ScTi2Al5 (space group I4/mmm); r2SCAN meta-GGA; mean atomic volume 16.6 Å³ per atom
TiPbO3 (space group P21/m); r2SCAN+rVV10; mean atomic volume 13.9 Å³ per atom; vs experiment: TiPbO3 (P4mm): volume 12.67 Å³/atom (158 K, diffraction)
Y3NaF10 (space group Fm-3m); r2SCAN meta-GGA; mean atomic volume 13.5 Å³ per atom
IrSi3 (space group P63mc); RPBE; mean atomic volume 16.1 Å³ per atom; vs experiment: volume 13.57 Å³/atom (diffraction)
C5H6O2 (space group P21/c), at 1.5 GPa; PET-OMAD-S+D3(BJ) (machine-learned potential); mean atomic volume 7.6 Å³ per atom; vs experiment: C5H6O2 (P21/c) at ambient pressure: volume 9.14 Å³/atom (163 K, diffraction)
BiLa4SbSe2 (space group P2/m); r2SCAN+rVV10; mean atomic volume 31.8 Å³ per atom
Si3C (space group R-3m); DFT-LDA; mean atomic volume 14.1 Å³ per atom
L12 TiIr3 (space group Pm-3m), at 20 GPa; DFT (PBEsol); mean atomic volume 13.3 Å³ per atom; vs experiment: TiIr3 (Pm-3m) at ambient pressure: volume 14.36 Å³/atom (diffraction)